Crystal; Space group; System; observed; Theory; Remark; Result
TiNbZn2; P4/mmm; -2% uniaxial strain along [100]; -; DFT (r2SCAN); -; lowest zone-centre optic mode frequency (negative when imaginary) 153.9 cm^-1
A7 P; R-3m; 300 K; "P (Cmce): thermal conductivity = 28 W/(m K) (along c, 300 K, beam-offset time-domain thermoreflectance); P (cubic P4, I-43m): thermal conductivity = 0.235 W/(m K) (298 K)"; r2SCAN+rVV10; "metallic, and in good metals electrons carry most of the heat; the lattice part leaves out scattering by electrons, so may be too high"; "Wiedemann–Franz estimate of the electron thermal conductivity in r2SCAN at 300 K 19 W/mK; a-axis lattice thermal conductivity 32 W/mK; lattice thermal conductivity along the b axis 32 W/mK; c-axis lattice thermal conductivity 10 W/mK"
Ru2NbAl; P4/mmm; -; -; DFT (r2SCAN); -; "ruthenium 4d density of states at the Fermi energy per eV per ruthenium atom 0.10; niobium 4d density of states at the Fermi energy per eV per niobium atom 0.18; aluminum 3p density of states at the Fermi energy per eV per aluminum atom 0.035"
Mn3CrSe6; R-3; -; -; DFT (r2SCAN); -; cell volume per atom 21.1 Å3/atom
zinc-blende GaBi; -; -; -; r2SCAN+rVV10; -; "imaginary part of the interband dielectric function at 0.5 eV 6.4; imaginary part of the interband dielectric function at 0.75 eV 10; imaginary part of the interband dielectric function at 1 eV 23; imaginary part of the interband dielectric function at 1.25 eV 26; imaginary part of the interband dielectric function at 1.5 eV 21; imaginary part of the interband dielectric function at 2 eV 14"
La5Zn2Si; I4/mcm; -; -; DFT (r2SCAN); -; crystal density 6.21 g/cc
Ca6Cu2Sn7; C2/m; -; -; DFT (r2SCAN); -; "calcium 3d density of states at the Fermi energy per eV per calcium atom 0.21; copper 3d density of states at the Fermi energy per eV per copper atom 0.11; tin 5s density of states at the Fermi energy per eV per tin atom 0.030; tin 5p density of states at the Fermi energy per eV per tin atom 0.31"
CsK2OsO4; I-4m2; -; -; DFT (r2SCAN); -; "V_zz at the Cs nucleus 5.81 ×10²¹ V/m²; Cs-site field-gradient asymmetry parameter 0.23; Cs NQCC (absolute value) 0.482 MHz; highest pure quadrupole resonance frequency of cesium 0.103 MHz; V_zz at the O nucleus 10.0 ×10²¹ V/m²; O-site field-gradient asymmetry parameter 0.21"
Ir2Si(010) [Pnma]/Sr2GeSe4(010) [Ama2] interface, coincidence cell 2; -; -; -; r2SCAN+rVV10; this method failed a lab check: work of separation; W_sep 1.00 J m⁻²
amorphous Ge11S8Se81; -; -; -; r2SCAN+rVV10; a learned potential made the glass; "mass per unit volume 4.006 g/cc; modulus of elasticity in tension 11.645 GPa; average atomic coordination 2.220; average nearest-neighbor bond length 2.348 Å; energy of formation ΔE_f -0.012 eV atom⁻¹"
CuIn2PS2; I-4m2; copper antisite on the indium site; -; r2SCAN with HSE06 band edges; further charges may be stable; "(2−/−) level relative to the valence band maximum 0.34 eV; (2−/−) level's depth below the conduction band minimum 0.63 eV"
ZnO/CdxZn1−xO (x = 0.1875) heterostructure grown on Cd0.125Zn0.875O(0001); -; -; -; HSE06 with spin–orbit coupling; this method failed a lab check: barrier for holes; valence band lineup (first layer measured from the second layer) -0.108 eV